Calculated properties

r²SCAN predicts that hafnium monosulfide (HfS) (space group I4<sub>1</sub>md, no. 109) has a calculated band-gap energy of 0.15 eV.
r2SCAN+rVV10 predicts that RbSi11P3 (space group P2/m) has a calculated band-gap energy of 0.80 eV.
HSE predicts that Rb2Sb4S7 (space group P21/c) has a calculated band-gap energy of 1.86 eV.
HSE gives BiInSe3 (space group P21/m) a calculated band-gap energy of 1.35 eV. When BiInSe3 (alloy, R-3m) is measured, the band gap is 0.85 eV (film, optical).